Simulation summary

Q: What does r2SCAN+U give for V2Ca3Si4O14 in C2/c?
A: The CBM effective mass is 13.00 m_e.

Task: estimate the r2SCAN with spin–orbit coupling result for MoDyB4 in Pbam (remark: The undoped crystal's own electrons and holes change the coefficient by 10 μV/K or more up to 10¹⁸ per cm³ at 300 K, up to 10¹⁹ at 600 K and up to 10²⁰ at 900 K, and the second set's often at heavier doping and lower temperature too. Those values, of which some even have their sign reversed, hang on the gap, and on giving electrons and holes the same relaxation time. r2SCAN usually makes a gap too narrow. In the DFT code and without spin-orbit coupling, HSE06 gives these bands a gap of 0.49 eV).
Answer: σc/τ (undoped, 300 K) 0.029 ×10¹⁸ per Ω m s, σc/τ (undoped, 600 K) 1.6 ×10¹⁸ per Ω m s and σc/τ (undoped, 900 K) 7.0 ×10¹⁸ per Ω m s

Q: What does PBEsol give for CdHgS2 in C2 (remark: without LO-TO splitting)?
A: The top zone-centre optical mode is 321 1/cm.

Q: What does r2SCAN give for In2CoSc3 in P4/mmm?
A: The V/N is 20.2 A^3/atom.

In experiments on TiN (Fm-3m), the volume is 9.51 Å³/atom (diffraction) and the formation enthalpy is -80.5 kcal/mol (face-centred cubic).
Task: estimate the LDA result for rock salt titanium(III) nitride (compare: elements).
Answer: V_LDA 9.07 A^3/atom and E_f (LDA) -2.147 eV/atom

Task: estimate the r2SCAN result for Ag4Bi2O5 in Pnna.
Answer: max. phonon frequency 610 1/cm, first moment of the normalized phonon density of states 226 1/cm, TD derived from the average phonon frequency 433 K, width of the widest forbidden frequency range between phonon bands 12 1/cm, zero-point energy correction 42.0 meV/atom and constant-volume specific heat capacity at 298 K 0.257 J/(g K)

Q: What does r2SCAN give for Ti4CaN6 in Cmcm?
A: The hole effective mass along a is 0.55 m_e, the c-axis hole mass mh,c is 1.2 m_e and the hole effective mass along [010] is 1.3 m_e.

Task: estimate the HSE06 with r2SCAN's spin-orbit shift result for the 2D heterostructure In2Se3-tet/HfNI.
Answer: calculated band gap of HfNI 1.37 eV and calculated band gap of In2Se3-tet 1.50 eV

Task: estimate the r2SCAN result for Zr3FeCo8 in R3m.
Answer: d ln M/d ln V 1.03 and bulk modulus B 172 GPa

Q: What does HSE06 give for the F 1s XPS peak of rutile magnesium difluoride?
A: The EB measured from E_VBM is 679.85 eV.

Q: What does r2SCAN+DMFT at 600 K with a fixed double counting give for Al2Ga2Mn3 in C2/m?
A: The smaller of the magnetic-ion shares of the valence and conduction band edge states in DMFT, taken as 0 when no gap exists or a wide band sets it is 0.00 %.

Task: estimate the r2SCAN result for sillenite bismuth silicon oxide (at 300 K).
Answer: frequency at which the normalised accumulated lattice thermal conductivity for 100 nm crystallites reaches 50% 28 1/cm and frequency at which the normalised accumulated lattice thermal conductivity for 100 nm crystallites reaches 90% 333 1/cm

Q: What does r2SCAN+U give for NpRb6O6 in R-3?
A: The number of electrons in occupied 4p states per Rb atom is 5.9, the occupied Rb 4p band center relative to the valence band maximum is -10.48 eV, the number of electrons in occupied 6d states per Np atom is 1.8, the occupied Np 6d band center relative to the valence band maximum is -2.24 eV, the number of electrons in occupied 5f states per Np atom is 3.5 and the occupied Np 5f band center relative to the valence band maximum is -0.91 eV.

Task: estimate the r2SCAN result for Cd2SnO4 (dicadmium stannate) in Pbam.
Answer: magnetic moment 0.00 μB/atom

Q: What does r2SCAN give for TiNiAl2 in P4/mmm?
A: The bare Drude plasma energy is 4.34 eV, the minimum Drude plasma frequency over polarization directions is 4.20 eV, the position of the lowest plasmon resonance is 17.59 eV, the −Re(ε)/Im(ε) at a wavelength of 633 nm is 0.09, the fraction of incident sunlight absorbed by an opaque specimen is 43 % and the luminous transmittance of a 10 nm thick film is 28 %.

Task: estimate the r2SCAN+U result for CoCs2O3 in Cmce.
Answer: V/N 21.7 A^3/atom

Q: What does r2SCAN give for CeEuF6 in Amm2?
A: The calculated energy gap is 0.00 eV.

Q: What does r2SCAN give for GaZnZr2 in P2_1/m?
A: The number of electrons in occupied 4d states per Zr atom is 3.1, the normalized first moment of the occupied Zr 4d projected density of states about EF is -1.42 eV, the number of electrons in occupied 3d states per Zn atom is 9.9, the normalized first moment of the occupied Zn 3d projected density of states about EF is -7.24 eV, the number of electrons in occupied 4s states per Ga atom is 1.2 and the normalized first moment of the occupied Ga 4s projected density of states about EF is -6.58 eV.

Task: estimate the PBEsol result for the AlAg2(100) surface in P4/nmm (8.6 Å film).
Answer: surface energy γ 1.13 J/m²

Q: What does r2SCAN+U+rVV10 give for Fe2NaRbBr8 in C2/m?
A: The conduction-band density-of-states effective mass is 25 m_e, the conduction-band effective DOS at 300 K is 3.1e+21 cm^-3, the energy difference from the first conduction band to the next with the same spin is 0.00 eV, the hole mass is 4.3 m_e, the density-of-states mass md* for holes is 5.2 m_e and the hole effective density of states (Nv) at 300 K is 3e+20 cm^-3.

Q: What does WC give for Co3Ni4 in R3 (+4.5% shear strain between [1-100] and [0001])?
A: The magnetic moment is 1.06 μB/atom.

Q: What does r2SCAN+rVV10 give for ZnSiAs2 in I212121?
A: The V/N is 21.2 A^3/atom.

Q: What does LDA give for the AlCo2Zr(110) surface in Fm-3m (8.5 Å film)?
A: The density of states N(E) averaged over approximately EF ± 0.2 eV is 0.768 states/eV per atom and the largest single-site spin moment (m_max) is 0.000 μ_B.

In experiments on CrO2 (tetragonal, P42/mnm), the saturation moment per atom is 0.667 μB (low temperature).
Q: What does HSE06 give for CrO2 (chromium(IV) oxide) in Pa-3?
A: The magnetic moment is 0.67 μB/atom.

Task: estimate the r2SCAN result for ZnAg2GeTe4 in I-4.
Answer: hole effective mass (harmonic mean over directions) 0.122 m_e

Q: What does r2SCAN give for Mo2WN in P2_1/m?
A: The formation energy from the elements is -0.24 eV/atom.

Task: estimate the HSE06 result for stannite-type AZTS (at 6 GPa).
Answer: calculated lowest direct bandgap 1.563 eV

Task: estimate the PBEsol result for Fe7Co in P4/mmm.
Answer: λep (minority spin) 0.25 and minority-spin transport electron-phonon coupling constant 0.27

Q: What does PBEsol give for Ag substituting for Hg in Cu2HgO4 in I41/a (1 in 4)?
A: The calculated energy gap between occupied and unoccupied states is 0.000 eV.

Task: estimate the r2SCAN result for Mn2NpGe2 in I4/mmm.
Answer: absolute local spin moment on Np including SOC 3.66 μ_B and absolute local spin moment on Mn including SOC 3.60 μ_B

Task: estimate the HSE06 result for a substitutional Se impurity at the Br site in Ti2RbBr9 in P2/c (site 2f at 0.5 0.46 0.25).
Answer: (0/+) CTL above the VBM 1.13 eV, (0/+) CTL below the CBM 1.56 eV, (-/0) CTL above the VBM 1.70 eV and (-/0) CTL below the CBM 0.99 eV

Task: estimate the r2SCAN result for the (110) surface of ZnTa2O6 in Imm2 (ending in half a plane of O over O and Ta, from the bulk band edges).
Answer: E_vac − E_CBM 4.22 eV